1. Ba2As2Se5 in Ima2, #46: r²SCAN+rVV10 calculated smallest direct gap 1.26 eV; vs observed: Ba2As2Se5 (monoclinic Ba2As2Se5 type, P21): band gap 1.45 eV (powder, diffuse reflectance)
2. SnP2O7 in P-1, #2, conduction electrons: r²SCAN+SOC maximum PF/τ at room temperature 3.3 ×10¹⁰ W/(m K² s), maximum PF/τ at 600 K 8.9 ×10¹⁰ W/(m K² s), maximum PF/τ at 900 K 15 ×10¹⁰ W/(m K² s)
3. ZrAsO4 in Cm, at 300 K: r²SCAN frequency at which the normalised accumulated lattice thermal conductivity for 100 nm crystallites reaches 50% 71 1/cm, frequency at which the normalised accumulated lattice thermal conductivity for 100 nm crystallites reaches 90% 207 1/cm
4. V4Ru3Pt2 in C2/m: r²SCAN+SOC MAE/V 0.53 MJ/m³, hardness parameter κ 3.93, theoretical maximum energy product 9 kJ/m³, spin-only magnetisation 0.21 T
5. 1L-antimonene supported on WSi2 (110): r²SCAN+rVV10 (remark: the sheet didn't stay whole) unrelaxed W_sep 1.773 J m-2, equilibrium interlayer distance deq 2.599 angstrom, WF of the contact 4.275 eV
6. film of trigonal SnS2 (0001) on orthorhombic Ca2SnO4 (010): r²SCAN+rVV10 work of separation per unit area 0.485 J m-2, minimum interfacial distance 2.90 angstrom, interfacial dipole energy 1.08 eV
7. LuScNi4 in F-43m, #216: r²SCAN formation energy -0.47 eV atom⁻¹
8. C14 YMg2 in P63/mmc, (10-10) surface, ending in Y2Mg over 2 Mg: r²SCAN isotropic surface stress f (tensile positive) 0.6 N/m
9. Sc5In2Bi2 in Cmce, #64: r²SCAN formation energy -0.67 eV atom⁻¹
10. LuScO3 in P63/mmc, #194: r²SCAN shifted to the HSE06 gap long-wavelength index of refraction 1.94, electronic dielectric constant 3.76, real refractive index (589 nm) 1.97, birefringence Δn at long wavelengths 0.013, optical anisotropy Δn (589 nm) 0.012, constringence 45
11. Y4Au2InGa in C2/m: GGA-PBEsol volume per atom 23.3 Å3/atom
12. Au3SiBi in Pmn21, #31: r²SCAN number of electrons in occupied 5d states per Au atom 9.6, occupied Au 5d band centre relative to EF -4.83 eV, number of electrons in occupied 3p states per Si atom 3.1, occupied Si 3p band centre relative to EF -4.04 eV, number of electrons in occupied 6s states per Bi atom 1.9, occupied Bi 6s band centre relative to EF -11.02 eV